{"compound": "Y₃O₃Se", "space_group": "R3̄", "method": "r2SCAN", "elastic constant (C11) [GPa]": 187, "elastic constant (C12) [GPa]": 84.5, "elastic constant (C13) [GPa]": 61.5, "elastic constant (C33) [GPa]": 168, "elastic constant (C44) [GPa]": 64.6, "elastic constant (C14) [GPa]": 0.1}
{"compound": "Hf₃Rh₂Ir", "space_group": "P3̄m1", "method": "r2SCAN", "states at the Fermi level [per eV per atom]": 0.82}
{"compound": "PrCl₂F", "space_group": "P6₃/mmc", "method": "r2SCAN", "band edge's slope at 300 K (valence edge at a fixed lattice) [meV/K]": 0.51, "band edge's zero point shift (valence edge at a fixed lattice) [meV]": 159, "band edge's shift at 300 K (valence edge at a fixed lattice) [meV]": 256}
{"compound": "NaCaTiTaO6", "space_group": "Pc", "method": "r2SCAN", "calculated least direct gap with spin-orbit coupling [eV]": 2.98}
{"compound": "MgBeSn₂As₄", "space_group": "I4̄", "system": "point defect V_Sn, 2d site at (0, 0.5, 0.75), at the chemical potential limit giving the lowest defect formation energy", "method": "r2SCAN+rVV10 with HSE06 band edges", "remark": "further charges may be stable", "formation energy with Fermi level at valence band top (charge -4) [eV]": 7.42}
{"compound": "Sr₂IrPdN₂", "space_group": "Pmmm", "method": "LDA", "density of states within about 0.2 eV of the Fermi level [states/eV per atom]": 0.350}
{"compound": "Ba4Ge2O", "space_group": "P21/m", "method": "r2SCAN", "remark": "elastically unstable", "elastic constant (C11) [GPa]": 53.0, "elastic constant (C12) [GPa]": 7.8, "elastic constant (C13) [GPa]": 15.6, "elastic constant (C22) [GPa]": 31.6, "elastic constant (C23) [GPa]": 10.7, "elastic constant (C33) [GPa]": 53.0}
{"compound": "FrCr(SeO₄)₂", "space_group": "R3̄", "method": "r2SCAN+U shifted to the HSE06 gap", "onset of direct absorption at 1 per μm [eV]": 5.01, "calculated onset above band gap [eV]": 0.22, "onset of direct absorption at 10 per μm [eV]": 6.10, "direct absorption at 589 nm [per μm]": 0.00, "efficiency of an ideal solar cell 0.5 μm thick by direct absorption [%]": 0.0}
{"compound": "Rb₂CeO₃", "space_group": "C2/m", "method": "r2SCAN", "rms displacement at 298 K (O, a) [Å]": 0.110, "rms displacement at 298 K (O, b) [Å]": 0.109, "rms displacement at 298 K (O, c) [Å]": 0.102}
{"compound": "ZnTe₆O₁₃", "space_group": "R3̄", "method": "r2SCAN", "energy above hull [meV/atom]": 8, "cohesive energy [eV/atom]": 3.72, "density [g/cm³]": 6.00, "formation energy with spin-orbit coupling [eV/atom]": -1.103}
{"compound": "Cu₂SiSe₃", "space_group": "Cmc2₁", "method": "r2SCAN", "remark": "signs depend on the cell's orientation", "electrons' part of the Pockels coefficient (r33) [pm/V]": -2.34, "electrons' part of the Pockels coefficient (r51) [pm/V]": 1.41, "electrons' part of the Pockels coefficient (r13) [pm/V]": 1.59, "electrons' part of the Pockels coefficient (r42) [pm/V]": 0.96, "electrons' part of the Pockels coefficient (r23) [pm/V]": 1.10}
{"compound": "LiNbO3-type zinc metatitanate", "space_group": "R3c", "method": "r2SCAN with HSE06 band edges", "p type limit above valence band [eV]": 2.05, "n type limit below conduction band [eV]": 0.91}
{"compound": "VPbO₂", "space_group": "R3̄m", "system": "uniaxial strain ε = +2% along [112̄0]", "method": "r2SCAN", "remark": "doubtful: the cells may be in different spin or electronic states, so their differences needn't come from the stated change", "density of states within about 0.2 eV of the Fermi level [states/eV per atom]": 0.467, "mean Fermi velocity [10⁵ m/s]": 3.706, "spin polarisation near the Fermi level [%]": 84.09, "energy relative to the unstrained cell [meV/atom]": -3.697, "uniaxial stress, positive in tension [GPa]": 0.775}
{"compound": "MgIrIn", "space_group": "Pmmm", "method": "r2SCAN", "plasma frequency [eV]": 6.36, "rms Fermi velocity [×10⁵ m/s]": 10.2, "resistivity times mean free path [×10⁻¹⁶ Ω m²]": 12.7, "lowest plasma frequency [eV]": 5.44, "highest plasma frequency [eV]": 7.42, "resistivity times mean free path along best axis [×10⁻¹⁶ Ω m²]": 10.4}
{"compound": "RbLaS₂", "space_group": "R3̄m", "system": "lattice fixed to that of RbLaSe₂", "method": "M11", "calculated smallest direct gap [eV]": 8.350}
{"compound": "ThB₄O₈", "space_group": "C2/c", "method": "r2SCAN", "strongest infrared line [cm-1]": 914, "strongest infrared line's intensity [km/mol]": 2674, "total infrared intensity [km/mol]": 14120, "highest polar longitudinal frequency [cm-1]": 1273}
{"compound": "Ga6Al2P5As3", "space_group": "Pm", "system": "neutral P interstitial, 32-atom cell, from the pure elements", "method": "r2SCAN", "formation energy [eV]": 3.21}
{"compound": "sodium yttrium oxide", "space_group": "C2/c", "system": "(001) face, top layer O, then NaY", "method": "r2SCAN", "outer atoms move out from slab middle (O) [Å]": -0.11}
{"compound": "niobium", "space_group": "P1̄", "method": "r2SCAN", "resistivity times mean free path along worst axis [×10⁻¹⁶ Ω m²]": 19.4}
{"compound": "SrLa₂MgIr", "space_group": "P4/mmm", "method": "r2SCAN", "unscreened plasma energy of free electrons [eV]": 3.13, "least unscreened plasma energy over polarisations [eV]": 2.67, "lowest plasmon [eV]": 10.86, "sunlight absorbed by an opaque piece [%]": 44, "daylight through a 10 nm film [%]": 29, "width of hyperbolic range [eV]": 0.00}
{"compound": "orthorhombic Sb₂Se₃(101) on a rhombohedral RbHoO₂(101̄4) substrate", "method": "r2SCAN+rVV10", "work of separation [J/m²]": 0.25, "shortest distance across [Å]": 2.83, "interface dipole [eV]": 1.01}
{"compound": "scandium(III) telluride", "space_group": "C2/c", "system": "external pressure of 6 GPa", "expt.": "Sc2Te3 (Fddd) at ambient pressure: volume = 29.41 Å³/atom (298 K, diffraction)", "method": "HSE06", "volume [Å³/atom]": 26.8}
{"compound": "CaMoN₃", "space_group": "C2/m", "method": "Boltzmann equation in r2SCAN", "share of the lattice thermal conductivity that is tunnelling between modes at 300 K by the Boltzmann equation in r2SCAN [%]": 3.88, "ratio of the lattice thermal conductivity in r2SCAN at 300 K in the best direction to that in the worst": 2.08, "lattice thermal conductivity in r2SCAN at 300 K in the worst direction [W/(m K)]": 4.74, "mean width of the phonons, as a share of their frequency, in r2SCAN at 300 K [%]": 1.9, "mean lattice thermal conductivity at 300 K by the Boltzmann equation in r2SCAN [W/(m K)]": 7.09}
{"compound": "Zn₂Ge₂As₃P", "space_group": "C2", "method": "HSE06 + spin-orbit coupling", "undoped conductivity over relaxation time (best conducting, 900 K) [×10¹⁸ per Ω m s]": 0.0020, "undoped conductivity over relaxation time (second, 900 K) [×10¹⁸ per Ω m s]": 0.0019, "undoped conductivity over relaxation time (third, 900 K) [×10¹⁸ per Ω m s]": 0.0019}